CaRuIrP2 (No. 119) by r2SCAN meta-GGA -> formation energy relative to the convex hull 53 meV/atom, E_coh 5.43 eV atom⁻¹, D(EF) 0.28 per eV per atom, Sommerfeld constant without mass enhancement 3.35 mJ/(mol K²), crystal density 8.25 g/cm^3, ΔEf with SOC -0.963 eV atom⁻¹
Sc3PdGa5 (No. 189) by r2SCAN meta-GGA -> formation energy relative to the convex hull 0.0 meV/atom, E_coh 4.17 eV atom⁻¹, D(EF) 0.26 per eV per atom, Sommerfeld constant without mass enhancement 5.58 mJ/(mol K²), crystal density 6.27 g/cm^3
Zr2Rh3Si4 (No. 64) by r2SCAN meta-GGA -> formation energy relative to the convex hull 0.0 meV/atom, E_coh 6.15 eV atom⁻¹, D(EF) 0.32 per eV per atom, Sommerfeld constant without mass enhancement 6.66 mJ/(mol K²), crystal density 7.44 g/cm^3
Y4ScS4 (No. 87) by r2SCAN meta-GGA -> formation energy relative to the convex hull 48 meV/atom, E_coh 5.56 eV atom⁻¹, D(EF) 0.63 per eV per atom, Sommerfeld constant without mass enhancement 13.32 mJ/(mol K²), crystal density 4.42 g/cm^3
Cs3ScU2Se6 (No. 12) by r2SCAN+rVV10 -> formation energy relative to the convex hull 11 meV/atom, E_coh 4.59 eV atom⁻¹, D(EF) 0.07 per eV per atom, Sommerfeld constant without mass enhancement 2.0 mJ/(mol K²), crystal density 5.98 g/cm^3, ΔEf with SOC -1.678 eV atom⁻¹
Ca2Pt3ZnAl4 (No. 115) by r2SCAN meta-GGA -> formation energy relative to the convex hull 34 meV/atom, E_coh 4.62 eV atom⁻¹, D(EF) 0.48 per eV per atom, Sommerfeld constant without mass enhancement 11.4 mJ/(mol K²), crystal density 7.43 g/cm^3, ΔEf with SOC -0.903 eV atom⁻¹
NiPd4Se8 (No. 166) by r2SCAN meta-GGA -> formation energy relative to the convex hull 67 meV/atom, E_coh 3.45 eV atom⁻¹, D(EF) 0.22 per eV per atom, Sommerfeld constant without mass enhancement 6.9 mJ/(mol K²), crystal density 6.71 g/cm^3
Y2SiAs (No. 63) by r2SCAN meta-GGA -> formation energy relative to the convex hull 38 meV/atom, E_coh 5.27 eV atom⁻¹, D(EF) 0.28 per eV per atom, Sommerfeld constant without mass enhancement 2.68 mJ/(mol K²), crystal density 4.98 g/cm^3
HgZnF5 (C2/c) by r2SCAN meta-GGA -> formation energy relative to the convex hull 37 meV/atom, E_coh 2.70 eV atom⁻¹, D(EF) 0.36 per eV per atom, Sommerfeld constant without mass enhancement 5.95 mJ/(mol K²), crystal density 6.07 g/cm^3, ΔEf with SOC -1.803 eV atom⁻¹
C15 YIr2 by r2SCAN meta-GGA -> formation energy relative to the convex hull 0.0 meV/atom, E_coh 7.00 eV atom⁻¹, D(EF) 0.52 per eV per atom, Sommerfeld constant without mass enhancement 3.69 mJ/(mol K²), crystal density 14.68 g/cm^3, ΔEf with SOC -0.880 eV atom⁻¹; vs experiment: formation enthalpy -0.616 eV per atom (by direct-synthesis calorimetry)
A15 Ta3Au by r2SCAN meta-GGA -> formation energy relative to the convex hull 55 meV/atom, E_coh 6.88 eV atom⁻¹, D(EF) 1.47 per eV per atom, Sommerfeld constant without mass enhancement 13.88 mJ/(mol K²), crystal density 17.37 g/cm^3, ΔEf with SOC -0.098 eV atom⁻¹
Sr3InN (No. 221) by r2SCAN+rVV10 -> formation energy relative to the convex hull 52 meV/atom, E_coh 3.29 eV atom⁻¹, D(EF) 0.55 per eV per atom, Sommerfeld constant without mass enhancement 6.45 mJ/(mol K²), crystal density 4.48 g/cm^3
Nb3Co8Al (No. 160) by r2SCAN meta-GGA -> formation energy relative to the convex hull 83 meV/atom, E_coh 5.17 eV atom⁻¹, D(EF) 1.00 per eV per atom, Sommerfeld constant without mass enhancement 28.2 mJ/(mol K²), crystal density 8.43 g/cm^3
Ca2Pd5Zn12 (No. 166) by r2SCAN meta-GGA -> formation energy relative to the convex hull 66 meV/atom, E_coh 2.64 eV atom⁻¹, D(EF) 0.37 per eV per atom, Sommerfeld constant without mass enhancement 16.7 mJ/(mol K²), crystal density 7.49 g/cm^3
Mg4Pd5Sb4 (R3m) by r2SCAN meta-GGA -> formation energy relative to the convex hull 10 meV/atom, E_coh 3.53 eV atom⁻¹, D(EF) 0.37 per eV per atom, Sommerfeld constant without mass enhancement 11.2 mJ/(mol K²), crystal density 7.25 g/cm^3, ΔEf with SOC -0.638 eV atom⁻¹
ScSb2 (No. 62) by r2SCAN meta-GGA -> formation energy relative to the convex hull 88 meV/atom, E_coh 3.70 eV atom⁻¹, D(EF) 0.47 per eV per atom, Sommerfeld constant without mass enhancement 3.36 mJ/(mol K²), crystal density 6.47 g/cm^3, ΔEf with SOC -0.660 eV atom⁻¹
TiMn2B2 (No. 139) by r2SCAN meta-GGA -> formation energy relative to the convex hull 213 meV/atom, E_coh 5.16 eV atom⁻¹, D(EF) 0.60 per eV per atom, Sommerfeld constant without mass enhancement 7.10 mJ/(mol K²), crystal density 5.91 g/cm^3
Y3HfN4 (No. 65) by r2SCAN meta-GGA -> formation energy relative to the convex hull 10 meV/atom, E_coh 6.70 eV atom⁻¹, D(EF) 0.14 per eV per atom, Sommerfeld constant without mass enhancement 2.72 mJ/(mol K²), crystal density 7.60 g/cm^3, ΔEf with SOC -1.969 eV atom⁻¹
NbSn2 (No. 180) by r2SCAN meta-GGA -> formation energy relative to the convex hull 34 meV/atom, E_coh 4.40 eV atom⁻¹, D(EF) 0.68 per eV per atom, Sommerfeld constant without mass enhancement 4.80 mJ/(mol K²), crystal density 8.83 g/cm^3, ΔEf with SOC -0.078 eV atom⁻¹; vs experiment: NbSn2 (Fddd): density 8.08 g/cm³
Sc2PtAl (Pmm2) by r2SCAN meta-GGA -> formation energy relative to the convex hull 75 meV/atom, E_coh 5.23 eV atom⁻¹, D(EF) 0.36 per eV per atom, Sommerfeld constant without mass enhancement 3.40 mJ/(mol K²), crystal density 7.02 g/cm^3, ΔEf with SOC -0.892 eV atom⁻¹
Ba4Sn9Bi3 (No. 194) by r2SCAN meta-GGA -> formation energy relative to the convex hull 39 meV/atom, E_coh 3.29 eV atom⁻¹, D(EF) 0.44 per eV per atom, Sommerfeld constant without mass enhancement 16.6 mJ/(mol K²), crystal density 7.05 g/cm^3, ΔEf with SOC -0.515 eV atom⁻¹
La2Mg3Ga2 (No. 12) by r2SCAN meta-GGA -> formation energy relative to the convex hull 83 meV/atom, E_coh 3.06 eV atom⁻¹, D(EF) 0.54 per eV per atom, Sommerfeld constant without mass enhancement 8.96 mJ/(mol K²), crystal density 4.56 g/cm^3
La2Ga3Ge (No. 187) by r2SCAN meta-GGA -> formation energy relative to the convex hull 15 meV/atom, E_coh 4.21 eV atom⁻¹, D(EF) 0.41 per eV per atom, Sommerfeld constant without mass enhancement 5.82 mJ/(mol K²), crystal density 6.58 g/cm^3
LaCeMg2Hg4 (No. 166) by r2SCAN meta-GGA -> formation energy relative to the convex hull 0.0 meV/atom, E_coh 2.17 eV atom⁻¹, D(EF) 0.48 per eV per atom, Sommerfeld constant without mass enhancement 9.04 mJ/(mol K²), crystal density 9.42 g/cm^3, ΔEf with SOC -0.576 eV atom⁻¹